Simulation summary

DFT (r2SCAN) gives Ti3VAl2N2 [P3m1, no. 156] a cohesive energy of 5.62 eV/atom, a states at Fermi level of 0.43 per eV per atom, an unenhanced Sommerfeld coefficient of 8.16 mJ/(mol K²) and a density of 4.51 g/cm³.
DFT (r2SCAN) predicts that ScCr6GaGe5 [Pm, no. 6] has a cohesive energy of 3.80 eV/atom, a states at Fermi level of 0.30 per eV per atom, an unenhanced Sommerfeld coefficient of 9.2 mJ/(mol K²) and a density of 6.60 g/cm³.
DFT (r2SCAN) gives AgIn17Ga11 [Cm, no. 8] a cohesive energy of 2.53 eV/atom, a states at Fermi level of 0.36 per eV per atom, an unenhanced Sommerfeld coefficient of 24.4 mJ/(mol K²) and a density of 6.95 g/cm³.
DFT (r2SCAN) predicts that CeZnGeO [P4/nmm, no. 129] has a cohesive energy of 4.81 eV/atom, a states at Fermi level of 0.32 per eV per atom, an unenhanced Sommerfeld coefficient of 3.00 mJ/(mol K²) and a density of 7.00 g/cm³.
DFT (r2SCAN) gives Na3U2NpN6 [C2/m, no. 12] a cohesive energy of 5.16 eV/atom, a states at Fermi level of 0.39 per eV per atom, an unenhanced Sommerfeld coefficient of 11.0 mJ/(mol K²), a density of 8.00 g/cm³ and a formation energy with spin-orbit coupling of -1.262 eV/atom.
DFT (r2SCAN) predicts that AgIn6Ga3 [P21/c] has a cohesive energy of 2.55 eV/atom, a states at Fermi level of 0.39 per eV per atom, an unenhanced Sommerfeld coefficient of 9.1 mJ/(mol K²) and a density of 7.13 g/cm³.
DFT (r2SCAN) predicts that URuSb [P-62m, no. 189] has a cohesive energy of 5.28 eV/atom, a states at Fermi level of 0.65 per eV per atom, an unenhanced Sommerfeld coefficient of 4.62 mJ/(mol K²), a density of 12.08 g/cm³ and a formation energy with spin-orbit coupling of -0.520 eV/atom.
DFT (r2SCAN) predicts that CrCoPt2 [P4/mmm, no. 123] has a cohesive energy of 5.17 eV/atom, a states at Fermi level of 0.59 per eV per atom, an unenhanced Sommerfeld coefficient of 5.56 mJ/(mol K²), a density of 14.92 g/cm³ and a formation energy with spin-orbit coupling of -0.267 eV/atom.
DFT (r2SCAN) predicts that MgIrGa [P-6m2, no. 187] has a cohesive energy of 4.38 eV/atom, a states at Fermi level of 0.29 per eV per atom, an unenhanced Sommerfeld coefficient of 2.04 mJ/(mol K²), a density of 9.99 g/cm³ and a formation energy with spin-orbit coupling of -0.469 eV/atom.
DFT (r2SCAN) predicts that Ba13Ca2 [P-1, no. 2] has a cohesive energy of 2.05 eV/atom, a states at Fermi level of 0.94 per eV per atom, an unenhanced Sommerfeld coefficient of 33.3 mJ/(mol K²) and a density of 3.27 g/cm³.
DFT (r2SCAN) gives Sc8RhCu2 [C2/m] a cohesive energy of 4.45 eV/atom, a states at Fermi level of 0.43 per eV per atom, an unenhanced Sommerfeld coefficient of 11.2 mJ/(mol K²) and a density of 4.39 g/cm³.
DFT (r2SCAN) predicts that In8Ga3 [C2/m, no. 12] has a cohesive energy of 2.47 eV/atom, a states at Fermi level of 0.41 per eV per atom, an unenhanced Sommerfeld coefficient of 10.7 mJ/(mol K²) and a density of 6.76 g/cm³.
DFT (r2SCAN) gives In7Sn3 [C2/m, no. 12] a cohesive energy of 2.60 eV/atom, a states at Fermi level of 0.41 per eV per atom, an unenhanced Sommerfeld coefficient of 9.8 mJ/(mol K²), a density of 6.87 g/cm³ and a formation energy with spin-orbit coupling of 0.060 eV/atom.
DFT (r2SCAN) gives Nb5MoMn4 [P4/mmm, no. 123] a cohesive energy of 5.05 eV/atom, a states at Fermi level of 0.45 per eV per atom, an unenhanced Sommerfeld coefficient of 10.6 mJ/(mol K²) and a density of 8.79 g/cm³.
DFT (r2SCAN) gives La2Ni3CuAs4 [P-4m2, no. 115] a cohesive energy of 4.62 eV/atom, a states at Fermi level of 0.33 per eV per atom, an unenhanced Sommerfeld coefficient of 7.8 mJ/(mol K²) and a density of 7.85 g/cm³.
DFT (r2SCAN) gives TiCoRhZn [F-43m] a cohesive energy of 4.62 eV/atom, a states at Fermi level of 0.22 per eV per atom, an unenhanced Sommerfeld coefficient of 2.12 mJ/(mol K²) and a density of 8.79 g/cm³.
DFT (r2SCAN) gives TaMn3 [P3m1, no. 156] a cohesive energy of 4.45 eV/atom, a states at Fermi level of 0.62 per eV per atom, an unenhanced Sommerfeld coefficient of 5.84 mJ/(mol K²), a density of 10.23 g/cm³ and a formation energy with spin-orbit coupling of -0.048 eV/atom.
DFT (r2SCAN) gives HfTi2Ge [Cmcm, no. 63] a cohesive energy of 5.46 eV/atom, a states at Fermi level of 0.69 per eV per atom, an unenhanced Sommerfeld coefficient of 6.52 mJ/(mol K²), a density of 8.14 g/cm³ and a formation energy with spin-orbit coupling of -0.560 eV/atom.
DFT (r2SCAN) predicts that BaRh2Sn [P63/mmc] has a cohesive energy of 4.53 eV/atom, a states at Fermi level of 0.64 per eV per atom, an unenhanced Sommerfeld coefficient of 6.08 mJ/(mol K²), a density of 7.57 g/cm³ and a formation energy with spin-orbit coupling of -0.489 eV/atom.
DFT (r2SCAN) predicts that MgZr5Sb3 [P63/mcm, no. 193] has a cohesive energy of 4.85 eV/atom, a states at Fermi level of 0.49 per eV per atom, an unenhanced Sommerfeld coefficient of 10.35 mJ/(mol K²), a density of 7.23 g/cm³ and a formation energy with spin-orbit coupling of -0.646 eV/atom.
r2SCAN+rVV10 predicts that K4Np3VTe8 [R-3m] has a cohesive energy of 3.97 eV/atom, a states at Fermi level of 0.38 per eV per atom, an unenhanced Sommerfeld coefficient of 14.2 mJ/(mol K²), a density of 5.77 g/cm³ and a formation energy with spin-orbit coupling of -1.221 eV/atom.
DFT (r2SCAN) predicts that ZrZnIn [Amm2] has a cohesive energy of 3.54 eV/atom, a states at Fermi level of 0.43 per eV per atom, an unenhanced Sommerfeld coefficient of 3.03 mJ/(mol K²) and a density of 7.63 g/cm³.
DFT (r2SCAN) gives CeCd11 [Pm-3m, no. 221] a cohesive energy of 1.50 eV/atom, a states at Fermi level of 0.30 per eV per atom, an unenhanced Sommerfeld coefficient of 8.4 mJ/(mol K²) and a density of 8.38 g/cm³.
DFT (r2SCAN) gives La3Si [Pnma] a cohesive energy of 4.57 eV/atom, a states at Fermi level of 0.76 per eV per atom, an unenhanced Sommerfeld coefficient of 7.16 mJ/(mol K²) and a density of 5.67 g/cm³.
DFT (r2SCAN) predicts that La5Y [P4/mmm, no. 123] has a cohesive energy of 3.98 eV/atom, a states at Fermi level of 1.08 per eV per atom, an unenhanced Sommerfeld coefficient of 15.30 mJ/(mol K²) and a density of 5.75 g/cm³.
DFT (r2SCAN) gives Fe3Al2B2 [P2/m, no. 10] a cohesive energy of 5.09 eV/atom, a states at Fermi level of 0.36 per eV per atom, an unenhanced Sommerfeld coefficient of 5.95 mJ/(mol K²) and a density of 5.84 g/cm³.
DFT (r2SCAN) gives In (indium) [R-3m, no. 166] a cohesive energy of 2.39 eV/atom, a states at Fermi level of 0.46 per eV per atom, an unenhanced Sommerfeld coefficient of 1.08 mJ/(mol K²) and a density of 7.24 g/cm³. Experiment gives In (A6, I4/mmm) a density of 7.31 g/cm³ (298 K). Experiment gives In (I4/mmm) a cohesive energy of 244 kJ/mol (heat of atomization at 298 K) and a Sommerfeld coefficient of 1.69 mJ/(mol K²) (from the heat capacity).
DFT (r2SCAN) gives Ti6MnIn2 [P-62m, no. 189] a cohesive energy of 4.16 eV/atom, a states at Fermi level of 0.34 per eV per atom, an unenhanced Sommerfeld coefficient of 7.11 mJ/(mol K²) and a density of 5.87 g/cm³.
DFT (r2SCAN) predicts that LiCe3S4 [Pm-3m, no. 221] has a cohesive energy of 5.37 eV/atom, a states at Fermi level of 0.40 per eV per atom, an unenhanced Sommerfeld coefficient of 7.52 mJ/(mol K²) and a density of 4.85 g/cm³.
DFT (r2SCAN) predicts that MgIn4 [I4/m, no. 87] has a cohesive energy of 2.31 eV/atom, a states at Fermi level of 0.41 per eV per atom, an unenhanced Sommerfeld coefficient of 4.90 mJ/(mol K²) and a density of 6.48 g/cm³.
DFT (r2SCAN) gives In15Bi [P-6m2, no. 187] a cohesive energy of 2.36 eV/atom, a states at Fermi level of 0.47 per eV per atom, an unenhanced Sommerfeld coefficient of 17.8 mJ/(mol K²), a density of 7.44 g/cm³ and a formation energy with spin-orbit coupling of 0.023 eV/atom.
r2SCAN+rVV10 predicts that PuSnOSe2 [P4/nmm, no. 129] has a cohesive energy of 4.87 eV/atom, a states at Fermi level of 0.51 per eV per atom, an unenhanced Sommerfeld coefficient of 6.00 mJ/(mol K²), a density of 8.12 g/cm³ and a formation energy with spin-orbit coupling of -1.788 eV/atom.